First-principles data

| Crystal | Symmetry | Case | Functional | Remark | Result | observed |
|---|---|---|---|---|---|---|
| CoPd5Si2 (cobalt palladium silicide) | P-1 | (11-1) facet | DFT (r2SCAN) | - | work function 4.62 eV | - |
| K2NiF4-type Ca2SiO4 | - | +2.4% [110] uniaxial strain, lateral dimensions fixed | r²SCAN+D4 | - | static dielectric constant 16.3 | - |
| rock-salt NdS (100)/tetragonal SnO2 (110) stack | - | - | r²SCAN+rVV10 with HSE06 band edges | this method failed a lab check: a barrier's change between two metals on one substrate; 4f levels left out | electron barrier -0.466 eV; hole barrier 3.32 eV | - |
| FeIrAs4 (iron iridium arsenide) | P2/m | - | r²SCAN with spin–orbit coupling | - | orbital moments (spins along b, Ir) 0.006 μB | - |
| SiC:H glass (64 at.% Si, 11 at.% C and 25 at.% H, 2.160 g/cm3) | - | - | r²SCAN+rVV10 | a learned potential made the glass; the alloy has partly unmixed; this method failed its lab check; its conductivities tend to be low | Allen-Feldman thermal conductivity (600 K) 0.673 W/(m K) | - |
| Sc2MgSnN (scandium magnesium tin nitride) | P4/mmm | - | DFT (r2SCAN) | - | formation energy -1.10 eV per atom | - |
| RbMnTiCl6 | C2/c | - | r²SCAN+U+rVV10 | - | electron mass (at 2° from the normal to the bc plane) 7.5 m_e | - |
| Y3RhSi2 (yttrium rhodium silicide) | Pnma | - | DFT (r2SCAN) | - | net magnetic moment 0.08 μB per atom | - |
| cubic GaSb (110)/monoclinic SrBi2O4 (100) junction | - | - | r²SCAN+rVV10 with HSE06 band edges | - | valence offset (film less substrate) 2.88 eV; conduction offset (film less substrate) -0.04 eV | - |
| CoNiAuAgSn4 | Cm | - | MACE-MPA-0 (machine-learned potential) | - | bulk modulus 82 GPa | - |
| CrSbS3 | Pnma | - | DFT (r2SCAN) | - | largest atomic moment 2.76 μB; magnetisation 0.33 T; lead of parallel spins over the best other order 1 meV per magnetic atom | ordered moment = 2.37 μB (for Cr, neutron powder diffraction) |
| Fe-Co-Ir compound FeCo4Ir | P4/mmm | - | DFT (r2SCAN) | - | permittivity at 633 nm (ε1) -5.6; permittivity at 633 nm (ε2) 16 | - |
| Ca4P2BrI | R-3m | - | DFT (r2SCAN) | - | density 3.123 g/cm³; mean distance to the nearest neighbour 2.959 Å; lattice constant a 4.270 Å; lattice constant c 43.34 Å; mean distance from the P site to its 6 nearest neighbours 2.845 Å | - |
| Ir8As8Te3Se5 | P1 | - | r²SCAN+rVV10 | - | density 10.75 g/cm³; energy above competing phases 50 meV/atom; cohesive energy 4.94 eV/atom | - |
| Ga0.9In0.1TaO4 | P2/c | random substitutional alloy | DFT (r2SCAN) | - | formation energy -2.68 eV per atom | - |
| Ca5Sn2Te2 (calcium tin telluride) | Cmce | - | r²SCAN+rVV10 | - | volume 30.3 Å³ per atom | - |